{"compound": "fcc Ti", "method": "MEAM (force field)", "volume [Å³ per atom]": 17.6, "measured": "Ti (P63/mmc): volume = 17.64 Å³/atom (diffraction)"}
{"compound": "GaAlP2", "space_group": "R3m", "method": "r²SCAN", "volume [Å³ per atom]": 20.4}
{"compound": "HfWTiC", "space_group": "P-6m2", "method": "r²SCAN", "volume [Å³ per atom]": 15.1}
{"compound": "Ir2N", "space_group": "Fm-3m, no. 225", "method": "r²SCAN", "volume [Å³ per atom]": 12.6}
{"compound": "ZrScN2", "space_group": "P4/mmm, no. 123", "method": "PBEsol", "volume [Å³ per atom]": 11.5}
{"compound": "ThNiSi", "space_group": "I4_1md, no. 109", "method": "r2SCAN+rVV10", "volume [Å³ per atom]": 19.2}
{"compound": "cubic ZnS", "system": "(001) plane strained biaxially by +1.5%", "method": "PBEsol", "volume [Å³ per atom]": 19.5, "measured": "unstrained ZnS (F-43m): volume = 19.84 Å³/atom (diffraction)"}
{"compound": "Zr2Ni", "space_group": "I4/mcm", "system": "+2.4% uniaxial strain along [100]", "method": "PBEsol", "volume [Å³ per atom]": 17.8, "measured": "unstrained Zr2Ni (I4/mcm): volume = 18.32 Å³/atom (diffraction)"}
{"compound": "AcBO3", "space_group": "P6_3mc, no. 186", "method": "r²SCAN", "volume [Å³ per atom]": 13.4}
{"compound": "CaCdPb", "space_group": "P-62m, no. 189", "method": "r²SCAN", "volume [Å³ per atom]": 27.8}
{"compound": "B1 SrSe", "system": "(001) plane strained biaxially by +3%", "method": "r²SCAN", "volume [Å³ per atom]": 32.5, "measured": "unstrained SrSe (Fm-3m): volume = 30.23 Å³/atom (diffraction)"}
{"compound": "Mo2NbCN2", "space_group": "P3m1, no. 156", "method": "PBEsol", "volume [Å³ per atom]": 10.3}
{"compound": "ordered Ta0.5Nb0.5P", "space_group": "P4/mmm, no. 123", "method": "optB88-vdW", "volume [Å³ per atom]": 16.4}
{"compound": "rutile SnO2", "system": "under an applied pressure of 1.5 GPa", "method": "rigid-ion Morse (force field)", "volume [Å³ per atom]": 11.9, "measured": "SnO2 (P42/mnm) at ambient pressure: volume = 11.91 Å³/atom (diffraction)"}
{"compound": "C2H2O4", "space_group": "P21/c", "method": "r2SCAN+D4", "volume [Å³ per atom]": 9.2, "measured": "volume = 9.81 Å³/atom (298 K, diffraction)"}
{"compound": "A15 Nb3Sn", "space_group": "Pm-3n, no. 223", "method": "PBEsol", "volume [Å³ per atom]": 18.2, "measured": "volume = 18.49 Å³/atom (diffraction)"}